{"formula": "K₂SiTe₃O₁₂", "sg": "R3̄m, rhombohedral", "xc": "DFT (r2SCAN)", "energy of formation [eV/atom]": -1.59}
{"formula": "NbAg₂Au₈", "sg": "C2/m, monoclinic", "xc": "DFT (r2SCAN)", "states at the Fermi level [per eV per atom]": 0.32}
{"formula": "BaMo6Se8", "sg": "R-3", "xc": "DFT (r2SCAN)", "absorption of a small sphere in water (400 to 700 nm) [μm²/μm³]": 5.6, "absorption of a small sphere in water (700 to 1350 nm) [μm²/μm³]": 2.2}
{"formula": "WCu₅", "sg": "Amm2, orthorhombic", "xc": "DFT (r2SCAN)", "longest distance from W to its first shell of neighbours [Å]": 2.694}
{"formula": "yttrium orthoaluminate (YAlO₃)", "sg": "Pmc2₁, orthorhombic", "xc": "DFT (r2SCAN)", "field gradient Vzz (Y) [×10²¹ V/m²]": 13.5, "field gradient's asymmetry (Y)": 0.32, "field gradient Vzz (Al) [×10²¹ V/m²]": -2.03, "field gradient's asymmetry (Al)": 0.36, "quadrupole coupling size (Al) [MHz]": 7.18, "highest NQR line (Al) [MHz]": 2.10}
{"formula": "CrFe₅Al₂", "sg": "I4/mmm, tetragonal", "case": "[001] axis strained by +2.4%, remaining dimensions unchanged", "xc": "DFT (r2SCAN)", "remark": "doubtful: it relaxed to a cell whose proportions differ from the given one's by over 8%", "density of states within about 0.2 eV of the Fermi level [states/eV per atom]": 0.620, "spin polarisation near the Fermi level [%]": -13.15, "largest spin moment on one atom [μB]": 2.819, "orbital moment of the most magnetic element [μB]": 0.054, "energy relative to the unstrained cell [meV/atom]": 13.10, "uniaxial stress, positive in tension [GPa]": 7.999}
{"formula": "Ca₃RhO₆", "sg": "R3̄, rhombohedral", "xc": "DFT (r2SCAN)", "bulk modulus [GPa]": 113}
{"formula": "Ba₄Ir₃TaO₁₂", "sg": "R3̄m, rhombohedral", "xc": "DFT (r2SCAN)", "vibrational free energy (50 K) [meV/atom]": 58, "vibrational free energy (100 K) [meV/atom]": 55, "vibrational free energy (200 K) [meV/atom]": 43, "vibrational free energy (298 K) [meV/atom]": 22, "vibrational free energy (600 K) [meV/atom]": -79, "vibrational free energy (1000 K) [meV/atom]": -269}
{"formula": "Ga₂SeS", "sg": "R3m, rhombohedral", "case": "ε_biax = +1% in the (0001) plane", "xc": "rev-vdW-DF2", "energy relative to the unstrained cell [meV/atom]": 1.479, "mean in-plane stress, positive in tension [GPa]": 1.131}
{"formula": "CuAl2O4", "sg": "Fd-3m", "case": "+1% uniaxial strain along [001], other dimensions held", "xc": "DFT (PBEsol)", "density of states within about 0.4 eV of the Fermi level [states/eV per atom]": 0.485, "spin polarisation near the Fermi level [%]": -69.76, "largest spin moment on one atom [μB]": 0.633, "energy relative to the unstrained cell [meV/atom]": 0.548, "uniaxial stress, positive in tension [GPa]": 2.364}
{"formula": "ThFe₂Si₂", "sg": "I4/mmm, tetragonal", "xc": "DFT (PBEsol)", "lattice constant a [Å]": 4.001, "lattice constant c [Å]": 9.514, "measured": "a = 4.038, c = 9.82 Å (diffraction)"}
{"formula": "CaNiPd", "sg": "Imma, orthorhombic", "xc": "DFT (r2SCAN)", "interband ε2 (3 eV)": 9.6, "interband ε2 (5 eV)": 4.7}